| Crystal | Symmetry | System | Theory | Remark | Result | experiment |
|---|---|---|---|---|---|---|
| K3Sc2Te6U | C2/m | - | r2SCAN+rVV10 | - | electron mass (along b) 0.62 m_e; electron mass (at 9° from a) 0.64 m_e; electron mass (at 9° from the normal to the ab plane) 1.1 m_e | - |
| NiPtRhSn | F-43m | - | r2SCAN + spin-orbit coupling | - | orbital moments (spins along a, Ni) 0.051 μB; orbital moments (spins along a, Rh) 0.009 μB; orbital moments (spins along a, Pt) -0.005 μB | - |
| zinc-blende SiGe | F-43m | +1.2% shear strain between [001] and [110] | GFN1-xTB (tight binding) | without LO-TO splitting | highest zone-center phonon 336 cm-1 | Si0.5Ge0.5 (diamond-type random alloy, Fd-3m): highest zone-centre phonon 490 cm⁻¹ (film, 300 K, Raman scattering) |
| Al3Mn | I4/mmm | point defect Pb_{Al} (site 1 of 2), 1 out of 27 | PBEsol | doubtful: the average over energy may be far from the value at the Fermi level itself, and can even change the other way | density of states within about 0.4 eV of the Fermi level 0.466 states/eV per atom; spin polarisation near the Fermi level -2.34 % | - |
| BaMgSb2Sr | Cmc21 | at a temperature of 300 K | r2SCAN+rVV10 | - | lattice thermal conductivity (a) 2.6 W/(m K); lattice thermal conductivity (b) 1.5 W/(m K); lattice thermal conductivity (c) 1.8 W/(m K) | - |
| LiPuO3 | Pnma | - | r²SCAN | - | energy above hull 92 meV/atom; cohesive energy 5.43 eV/atom; density 7.89 g/cm³; formation energy with spin-orbit coupling -2.839 eV/atom | - |
| HgZn3O4 | Pmn21 | - | r²SCAN | - | lattice thermal conductivity in its best direction at 300 K by the Boltzmann equation in r2SCAN 5.41 W/(m K) | - |
| HfRhZnAl | F-43m | - | r²SCAN | - | wavelength (dip in reflectance) 540 nm; reflectance (dip in reflectance) 41 % | - |